{"compound": "BaSrB2O5", "space_group": "P2_1/c", "method": "r²SCAN shifted to the HSE06 gap", "long-wavelength index of refraction": 1.66, "high-frequency dielectric constant": 2.74, "real part of the complex refractive index at 589 nm": 1.67, "optical anisotropy Δn in the long-wavelength limit": 0.035, "optical anisotropy Δn (589 nm)": 0.037, "Abbe value": 61}
{"compound": "SrZnO2", "space_group": "Pnma", "measured": "volume = 13.90 Å³/atom (diffraction)", "method": "r²SCAN+D4", "V/N [Å3/atom]": 14}